Computed values

Crystal; Symmetry; System; measured; Functional; Remark; Result
orthorhombic Sr-Cu-Al compound SrCu₂Al₃; Cmcm, No. 63; -; -; r2SCAN; -; "Cu NQCC (absolute value) 10.1 MHz; max. NQR freq. (Cu) 5.22 MHz"
CS14; R-3m; at 3 GPa; CS14 (R-3m) at ambient pressure: volume 25.30 Å³/atom (diffraction); PBEsol+D3(BJ); -; mean atomic volume 19.8 Å³/atom
galaxite (MnAl₂O₄); -; -; formation enthalpy -2100.4 kJ/mol (cubic, 298 K); r2SCAN+U; -; E_form -3.02 eV atom⁻¹
Y5Ni2Cu; I4/mcm; -; -; r2SCAN; -; ρλ figure of merit along the worst transport axis 22.3 ×10⁻¹⁶ Ω m²
monoclinic As₂S₅; P2₁/c, No. 14; -; As2S5 (phase not stated): formation enthalpy -146 kJ/mol (298 K); r2SCAN; -; E_form -0.08 eV atom⁻¹
rhombohedral Pb₅I₂F₈; R3m, No. 160; -; -; r2SCAN; signs depend on the cell's orientation; "d31 coefficient for second-harmonic generation 4.61 pm/V; d33 coefficient for second-harmonic generation -3.70 pm/V; d22 coefficient for second-harmonic generation -0.11 pm/V"
tetragonal barium hafnium sulfide Ba₂HfS₄; I4/mmm, No. 139; -; -; r2SCAN+rVV10; -; E_form -2.26 eV atom⁻¹
Zr5Pb3Te; P63/mcm; -; -; r2SCAN; -; "real part of the relative permittivity at 633 nm 2.0; imaginary part of the dielectric function at 633 nm 16"
hexagonal WN(0001) on a trigonal BaMg₂Bi₂(0001) substrate; -; -; -; r2SCAN+rVV10; this method failed a lab check: work of separation; ideal work of separation (W_sep) 2.28 J m-2
monoclinic cerium scandium iodide CeScI₄; P2/m, No. 10; -; -; r2SCAN+rVV10; -; "μ_Ce 1.49 μ_B; μ_Sc 0.69 μ_B"
orthorhombic rubidium mercury fluoride RbHg₂F; Cmcm, No. 63; -; -; r2SCAN+rVV10; -; "energy above the convex hull 132 meV atom⁻¹; cohesion energy 2.13 eV atom⁻¹; mass density 7.59 g/cm^3; heat of formation with spin-orbit effects included -1.299 eV atom⁻¹"
monoclinic Bi₂Y₂Te₃S₃; Pm, No. 6; -; -; r2SCAN+D3(BJ); -; mean atomic volume 30.1 Å³/atom
tetragonal barium niobium oxide Ba₂Nb₅O₉; P4/mmm, No. 123; substitutional hafnium impurity at the niobium site (HfNb) (4-fold site), dopant: Hf, 10%; -; PBEsol; -; D(E) averaged from about 0.4 eV below to about 0.4 eV above EF 0.250 states/eV per atom
monoclinic Bi₂InS₄I; C2/m, No. 12; -; -; r2SCAN+rVV10; -; "energy above the convex hull 13 meV atom⁻¹; cohesion energy 3.25 eV atom⁻¹; mass density 6.18 g/cm^3; heat of formation with spin-orbit effects included -0.487 eV atom⁻¹"
orthorhombic Zr-Ir-Pd compound Zr₄IrPd; Cmmm, No. 65; -; -; r2SCAN; -; "shear modulus 56.5 GPa; elastic modulus 150 GPa; lateral contraction ratio ν 0.33; mass density 9.36 g/cm^3; bulk modulus under hydrostatic loading 143 GPa; Ranganathan–Ostoja-Starzewski anisotropy index 0.23"
tetragonal Ba₂ZnGe₂O₇; P4̄2₁m, No. 113; -; -; r2SCAN; -; "root-mean-square displacement of Ba along one axis at 0 K 0.038 Å; root-mean-square displacement of Zn along one axis at 0 K 0.043 Å; root-mean-square displacement of Ge along one axis at 0 K 0.037 Å; root-mean-square displacement of O along one axis at 0 K 0.061 Å"
hexagonal Y-Rh-Pd-Sn compound Y₃Rh₂PdSn₃; P6̄2m, No. 189; -; -; r2SCAN; -; "temperature coefficient of resistance (TCR) at 300 K 0.35 % per K; 77 K resistivity 6.2 μΩ cm; electrical resistivity ρ at 300 K of a 8 nm wire oriented along the most favourable of the three axes 26 μΩ cm; current-weighted electron mean free path at 300 K 8.1 nm; Drude scattering time τ at 300 K 13 fs; electronic thermal conductivity from the Wiedemann–Franz law at 300 K 23 W/mK"
NaHf4B6Bi2; P-3m1; -; -; r2SCAN; -; mean atomic volume 14.7 Å³/atom
NiCu2Pt; P4/mmm; on the lattice of NiCu2In; -; r2SCAN; -; "mean NN distance 2.620 Å; ⟨d⟩ from the Pt site to its 12 NNs 2.666 Å"
Y2Rh2Al; C2/c; -; -; r2SCAN; -; compression modulus 108 GPa
orthorhombic Fe-Pd-Ga compound Fe₂Pd₆Ga; Fmmm, No. 69; -; -; r2SCAN; -; compression modulus 171 GPa
La2ZnCoO6; R-3; -; -; HSE06; -; calculated band gap 2.48 eV
rhombohedral bismuth indium oxide BiInO₃; R3c, No. 161; p-type carriers; -; HSE06+SOC; -; "Seebeck coefficient (1e+18 cm⁻³ doping, 900 K) 854 μV K⁻¹; Seebeck coefficient (1e+19 cm⁻³ doping, 900 K) 656 μV K⁻¹; Seebeck coefficient (1e+20 cm⁻³ doping, 900 K) 457 μV K⁻¹; Seebeck coefficient (1e+21 cm⁻³ doping, 900 K) 258 μV K⁻¹"
triclinic CuC₃NH₄I; P1̄, No. 2; nitrogen vacancy defect (VN), reservoirs: phases into which the host would decompose; -; r2SCAN+rVV10 with HSE06 band edges; -; defect formation energy with EF halfway between the VBM and CBM 0.52 eV
tetragonal Rh-Mn-Al compound Rh₂MnAl; P4/mmm, No. 123; -; -; r2SCAN; -; E_form -0.83 eV atom⁻¹
tetragonal UGeO₄; I4₁/amd, No. 141; -; -; SevenNet-l3i5 (machine-learned potential); -; compression modulus 149 GPa
orthorhombic Tm-Pd-Zn compound TmPdZn; Pnma, No. 62; -; -; r2SCAN; -; "unscreened intraband plasma energy 4.31 eV; lowest bare plasma energy over all polarisations 3.15 eV; lowest plasmon frequency 13.22 eV; −ε′/ε″ (633 nm) 0.42; percentage of solar radiation absorbed by an opaque slab 38 %; visible transmittance T_vis at a film thickness of 10 nm 30 %"
monoclinic lanthanum gadolinium oxide La₁₃Gd₃O₂₄; C2, No. 5; -; -; r2SCAN; -; magnetization M 0.17 μ_B/atom
orthorhombic Mo-Ir-Ni compound Mo₂IrNi; Cmmm, No. 65; -; -; PBEsol; -; mean atomic volume 13.8 Å³/atom
(1 3 0)-oriented monoclinic In₂Te₂S surface; Cc, No. 9; -; -; r2SCAN; -; specific surface energy 0.37 J m-2
orthorhombic Cd₄HgSSe₄; Imm2, No. 44; -; -; HSE06; -; "length of lattice vector a 4.317 Å; lattice parameter b 4.316 Å; unit-cell parameter c 30.44 Å; mass density 5.845 g/cm^3; mean NN distance 2.631 Å; shortest interatomic distance 2.569 Å"
monoclinic cesium rubidium ruthenium sulfide CsRbRu₂S₄; Cm, No. 8; 99Ru Mössbauer parameters; -; r2SCAN+rVV10; -; "chemical isomer shift of Ru relative to ruthenium metal -0.28 mm/s; Ru Mössbauer quadrupole coupling constant e²qQ -1.09 mm/s; principal EFG component Vzz at the Ru site -14.0 ×10²¹ V/m²; ηQ(Ru) 0.02"